Calculated properties

Sr3Mg4Pd4 (No. 71) by r²SCAN -> R at λ = 450 nm 53 %, R at λ = 550 nm 60 %, R at λ = 633 nm 65 %, R at λ = 650 nm 66 %
LiMn(HPO4)2 (No. 18) by r2SCAN+U -> effective electron mass in the c direction 1.2 m0, electron effective mass along b 3.7 m0, effective electron mass in the a direction 4.6 m0
CaFe2O4-type CaV2O4 by MS-PBEl -> maximum site-projected spin moment 1.909 μB [lab value: ordered moment = 1.06 μB (CaFe2O4 type, powder, for V, 4.2 K, neutron diffraction)]
In3Ga5O12 (Ia-3d) by r²SCAN -> principal EFG component Vzz at the In site 5.76 ×10²¹ V/m², electric field gradient asymmetry η at the indium nucleus 0.94, magnitude of CQ(In) 108 MHz, highest pure quadrupole resonance frequency of indium 16.6 MHz, principal EFG component Vzz at the O site 3.32 ×10²¹ V/m², electric field gradient asymmetry η at the oxygen nucleus 0.20
BaTeO4 (No. 14) by r²SCAN -> atomic volume 17 Å^3/atom [lab value: volume = 16.71 Å³/atom (295 K, diffraction)]
Sr2MgGa3Al4 (No. 21), substitutional Si on the Ga site (5-fold site), 1 out of 9 by PET-OMAD-S (machine-learned potential) -> substitutional energy 0.2 eV
amorphous Ge42Sb7Te30Se21 by r2SCAN with HSE06's shift (remark: a learned potential made the glass) -> refractive index at 1550 nm 4.385
Ga2OF4 (No. 2) by r2SCAN+rVV10 -> magnetic moment per atom 0.0 μB/atom
CaNbSi2O7 (No. 5), evaluated at temperature T = 600 K by r²SCAN -> κph 2.4 W m⁻¹ K⁻¹, lattice thermal conductivity κl in the absence of isotopic disorder 2.4 W m⁻¹ K⁻¹, phonon thermal conductivity κph in grains of size 100 nm 2.1 W m⁻¹ K⁻¹, lattice component of thermal diffusivity 0.78 mm²/s, heat capacity at constant volume (Cv) 3.01 MJ/(m³ K), heat-capacity-weighted anharmonic phonon linewidth as a percentage of frequency 5.0
HgMnTeO6 (No. 149) by r2SCAN+U -> magnetic moment per atom 0.3 μB/atom
C24H16Cl2Cu2N2O2 (No. 2) by r2SCAN+rVV10 -> mean N Bader volume 12.6 Å³, mean H Bader volume 6.3 Å³, mean Cu Bader volume 13.8 Å³, mean C Bader volume 10.1 Å³, mean O Bader volume 14.1 Å³, mean Cl Bader volume 27.0 Å³
Te2Br (No. 62) by r2SCAN+D3(BJ) -> a 15.32 Å, b lattice parameter 4.022 Å, lattice constant c 13.07 Å [lab value: a = 14.921, b = 4.005, c = 12.843 Å (diffraction, on the paper's own axes)]
MnCoNiCd (No. 216) by PET-OMat-S (machine-learned potential) -> minimum optical phonon frequency ω_min at the Γ point (imaginary modes negative) 182.4 cm-1
Zn2ZrO4 (Pbcn) by r²SCAN -> E_f -2.4 eV/atom
amorphous 59.1SnO2·13.6Ga2O3·27.3ZnO by r2SCAN+rVV10 (remark: a learned potential made the glass) -> mass per unit volume 6.163 g/cm3, Young's modulus 122.949 GPa, mean cation coordination number 5.226, average bond length d_avg 2.022 Å, formation energy -1.775 eV/atom
Sc2Mg2Ti (I4/mmm) by r²SCAN -> magnetic moment per atom 0.0 μB/atom
RbDyCdBr6 (No. 163) by r2SCAN+rVV10 shifted to the HSE06 gap (remark: 4f levels left out) -> direct optical absorption onset E_onset at 1 μm⁻¹ 4.72 eV, theoretical absorption edge offset above Eg 0.05 eV, direct optical absorption onset E_onset at 10 μm⁻¹ 5.07 eV, optical absorption coefficient for vertical transitions at a wavelength of 589 nm 0.00 per μm, ideal PCE at 0.5 μm absorber thickness (direct transitions only) 0.0 %
Cr5Fe (No. 65) by r²SCAN -> worst-axis ρ0λ 53.0 ×10⁻¹⁶ Ω m², spin polarization of the current -4 %
Hf3NbAl2C2 (P3m1) by MACE-MPA-0 (machine-learned potential) (remark: without LO-TO splitting) -> top zone-centre optical mode 500 cm-1
NaBeB3O6 (Pna21), holes by r2SCAN+SOC (remark: The holes are so heavy that they may hop rather than move in bands, which the calculation assumes) -> thermoelectric power at room temperature and a carrier density of 1e+18 cm⁻³ 775 μV/K, thermoelectric power at room temperature and a carrier density of 1e+19 cm⁻³ 576 μV/K, thermoelectric power at room temperature and a carrier density of 1e+20 cm⁻³ 378 μV/K, thermoelectric power at room temperature and a carrier density of 1e+21 cm⁻³ 177 μV/K
La3TaO7(110) with an YOF(0001) overlayer by r2SCAN+rVV10 with HSE06 band edges -> ΔEv (YOF relative to La3TaO7) -1.23 eV, ΔEc (YOF relative to La3TaO7) 0.501 eV
Ni3RhPt2 (No. 12) by r²SCAN -> atomic volume 13 Å^3/atom
MgMo3F20 (C2/m) by r2SCAN+U+rVV10 -> theoretical direct band gap 4.07 eV, theoretical band gap with SOC 4.03 eV
amorphous Zn46In35Ga19 oxide by r2SCAN+rVV10 (remark: a learned potential made the glass) -> high-frequency dielectric constant 4.27, static dielectric constant κ 15.0
BiInO3 (No. 62) by r²SCAN -> m*_DOS (electrons) 1.1 m0, effective density of states for electrons at room temperature 2.9e+19 per cm³, energy separation to the next conduction band 0.68 eV, hole effective mass mh* 3.4 m0, hole DOS effective mass 5.5 m0, 300 K effective density of valence-band states NV 3.2e+20 per cm³
Ba2UNbO6 (C2/m) by r2SCAN+U -> barium 5d density of states at the Fermi energy per eV per barium atom 0.070, uranium 6d density of states at the Fermi energy per eV per uranium atom 0.19, uranium 5f density of states at the Fermi energy per eV per uranium atom 0.55, niobium 4d density of states at the Fermi energy per eV per niobium atom 1.47, oxygen 2p density of states at the Fermi energy per eV per oxygen atom 0.046
La3GaOS5 (No. 62), (101)-oriented surface, terminated by LaGaS2 over S by r²SCAN -> surface energy per unit area 1.0 J m-2
Ba(NO3)Cl (Pnma), S on Cl's site, in equilibrium with the phases into which the crystal would decompose by r2SCAN with HSE06 band edges -> formation energy (charge +3, Fermi level at VBM) 5.08 eV, formation energy (charge +2, Fermi level at VBM) 5.55 eV, formation energy (charge +1, Fermi level at VBM) 6.49 eV, formation energy (charge 0, Fermi level at VBM) 8.89 eV, formation energy (charge -1, Fermi level at VBM) 11.77 eV
CaSnTeO6 (No. 149) by r²SCAN (remark: without LO-TO splitting) -> top zone-centre optical mode 686 cm-1
K2AgAuO4 (Amm2) by r2SCAN shifted to the HSE06 gap -> long-wavelength index of refraction 1.96, high-frequency relative permittivity 3.85, refractive index at 589 nm 2.06, optical birefringence (λ → ∞) 0.596, birefringence at 589 nm 0.706, direct optical absorption onset E_onset at 1 μm⁻¹ 3.02 eV
Li4IrO5 (I4/m) by r²SCAN -> nearest-neighbour bond length d(Ir–O) 1.92 Å, nearest-neighbour bond length d(Li–O) 1.99 Å
Al4(P2S6)3 (No. 5), conduction-band electrons by r2SCAN+SOC -> thermoelectric power at room temperature and a carrier density of 1e+18 cm⁻³ -555 μV/K, thermoelectric power at room temperature and a carrier density of 1e+19 cm⁻³ -359 μV/K, thermoelectric power at room temperature and a carrier density of 1e+20 cm⁻³ -176 μV/K, thermoelectric power at room temperature and a carrier density of 1e+21 cm⁻³ -49 μV/K